Simulation summary

Q: What does WC give for BaMgAgBi in F-43m?
A: The average DOS within approximately ±0.2 eV of the Fermi level is 0.211 states/eV per atom and the average band velocity magnitude at EF is 5.385 10⁵ m/s.

Q: What does r2SCAN meta-GGA give for Hf2PtAl3 in #194?
A: The maximum local spin magnetic moment μ_spin within a sphere is 0.20 μ_B.

Measurements on GaS (P63/mmc) find a volume of 21.57 Å³/atom (diffraction).
Q: What does r2SCAN+D3(BJ) give for GaS in #166?
A: The volume per atom is 21.5 Å^3/atom.

Task: estimate the r2SCAN+rVV10 result for tungsten diselenide (0001) with a Ti2AlC(0001) overlayer.
Answer: shortest interatomic distance across the interface 2.53 Å and interface dipole (ID) 0.44 eV